Calculated properties

* FeGa<sub>2</sub>Te<sub>4</sub> (P-42m, tetragonal): WC (remark: not the ground state) DOS within ~0.2 eV of E<sub>F</sub> 0.349 states/eV per atom, spin polarization near E<sub>F</sub> -72.93 %, max. atomic spin moment m<sub>s</sub> 3.055 μB
* Sr-åkermanite (Sr<sub>2</sub>MgSi<sub>2</sub>O<sub>7</sub>) (P-42<sub>1</sub>m, tetragonal), on the r2SCAN structure: G0W0@PBE calculated band gap 7.4 eV; vs expt.: optical gap = 7.0 eV (roughly, between 10 K and room temperature, from the excitation spectra of Eu²⁺)
* Pd<sub>2</sub>Si (Fm-3m, cubic): r2SCAN formation energy -0.6 eV atom⁻¹; vs expt.: Pd2Si (P-62m): formation enthalpy = -240.2 kJ/mol
* Ba(IO<sub>3</sub>)<sub>2</sub>·H<sub>2</sub>O (C2/c, monoclinic): HSE06 high-frequency dielectric constant 3.08, n 1.75, n<sub>max</sub> − n<sub>min</sub> 0.112, R (below E<sub>g</sub>) 0.075, electronic polarizability α<sub>e</sub> 17.6 Å³ per formula unit
* amorphous Co59Fe31B10: r2SCAN (remark: a learned potential made the glass) mass per unit volume 8.22 g cm⁻³
* Ca<sub>3</sub>As<sub>2</sub>F (C2/c, monoclinic): r2SCAN shifted to the HSE06 gap long-wavelength limit of the optical refractive index n<sub>∞</sub> 2.59, high-frequency dielectric constant 6.69, refractive index at 589 nm 2.93, Δn (long-wavelength limit) 0.268, birefringence (λ = 589 nm) 0.566, absorption threshold for vertical transitions at α = 1 μm⁻¹ 1.63 eV
* CdFCl (R-3m, rhombohedral): LC-ωPBE calculated band gap 10.0 eV
* MgNiSnO<sub>4</sub> (Imma, orthorhombic): r2SCAN+U Neel temperature 19 K, T<sub>MFA</sub> 29 K, Curie-Weiss temperature θ<sub>CW</sub> -3.0 K, total magnon bandwidth W<sub>mag</sub> 15 meV, spin-wave velocity along the fastest direction 2.7 km s⁻¹, smallest spin wave velocity 1.4 km s⁻¹